Zn4RhCu [I4/mmm, no. 139] / MACE-MPA-0 (machine-learned potential) / mean atomic volume: 16.9 Å³/atom
Sc4OsCu2Ga [R-3m, no. 166] / DFT (r2SCAN) / mean atomic volume: 17.3 Å³/atom
CaAg2Se2 [P-3m1] / DFT (r2SCAN) / mean atomic volume: 23.2 Å³/atom
IrS2 [C2/m, no. 12] / DFT (r2SCAN) / mean atomic volume: 16.6 Å³/atom [experimental value: IrS2 (Pnma): volume 16.54 Å³/atom (diffraction)]
GeSi10C [P3m1, no. 156] / rVV10 / mean atomic volume: 19.3 Å³/atom
Ca2Zn3Si [R-3m] / DFT (r2SCAN) / mean atomic volume: 19.0 Å³/atom
Cu4TiS4 [I-42m] / hybrid DFT (HSE06) / mean atomic volume: 17.7 Å³/atom
Rb3AsO4 [P63] / DFT (r2SCAN) / mean atomic volume: 26.3 Å³/atom
MnCrNbO6 [P312, no. 149] / DFT (r2SCAN) / mean atomic volume: 10.0 Å³/atom
Mn3Co3Ge2Si [P-62m, no. 189] / DFT (r2SCAN) / mean atomic volume: 12.8 Å³/atom
La2YMn4Sn4 [Immm, no. 71], 6 GPa / SevenNet-0 (machine-learned potential) (remark: not the ground state) / mean atomic volume: 21.2 Å³/atom
LaFe3Ga2 [P6/mmm] / DFT (r2SCAN) / mean atomic volume: 16.5 Å³/atom
CsRbI2 [P4/mmm] / DFT (r2SCAN) / mean atomic volume: 46.3 Å³/atom
Sc3InB4 [Pmmm, no. 47] / r2SCAN+SOC / mean atomic volume: 12.9 Å³/atom
AgAlGeO4 [I-4, no. 82], ε_biax = -2.4% in the (001) plane / DFT (r2SCAN) / mean atomic volume: 14.1 Å³/atom
Ga3AlTeSe3 [P3m1] / HSE06+D3 / mean atomic volume: 26.6 Å³/atom
VAl [Pmma, no. 51] / PET-MAD-S 1.6 (machine-learned potential) / mean atomic volume: 14.1 Å³/atom
GeSbBr8 [C2, no. 5] / r2SCAN+rVV10 / mean atomic volume: 33.7 Å³/atom
KAgO2 [C2/c, no. 15], ε_biax = +0.5% in the (001) plane / PET-OMat-S (machine-learned potential) / mean atomic volume: 21.0 Å³/atom
AlSbO4 [Pnc2, no. 30] / DFT-PBEsol / mean atomic volume: 10.2 Å³/atom
Fe5Ga2Al [I4/mmm, no. 139] / DFT (r2SCAN) / mean atomic volume: 12.6 Å³/atom
Cs2Sc2UTe6 [C2/m] / r2SCAN+rVV10 / mean atomic volume: 39.3 Å³/atom
NiVSe4 [P2/m, no. 10] / r2SCAN+rVV10 / mean atomic volume: 20.3 Å³/atom
ScMnPd14 [P4/mmm, no. 123] / DFT (r2SCAN) / mean atomic volume: 15.1 Å³/atom
In4PbS3 [I4/mmm, no. 139] / r2SCAN+SOC / mean atomic volume: 24.1 Å³/atom
Mg10MnBi6Te2 [Pm, no. 6] / r2SCAN+rVV10 / mean atomic volume: 28.5 Å³/atom
Sr3Ga2ZrO8 [P-3m1] / DFT (r2SCAN) / mean atomic volume: 14.4 Å³/atom
zinc blende CoN, ε_biax = +2% in the (110) plane / DFT-PBEsol / mean atomic volume: 9.5 Å³/atom
α-MoCl3 / r2SCAN+U+rVV10 / mean atomic volume: 24.4 Å³/atom [experimental value: volume 22.22 Å³/atom (diffraction)]
ordered Hf0.5Zr0.5In0.5Ga0.5 [P4mm, no. 99] / OFR2 / mean atomic volume: 19.5 Å³/atom
Hf3TiC2S2 [P-3m1], P-3m1 order with 5% unlike pairs / DFT-PBEsol / mean atomic volume: 14.0 Å³/atom
RbMnZrSe3 [Cmcm] / r2SCAN+rVV10 / mean atomic volume: 25.9 Å³/atom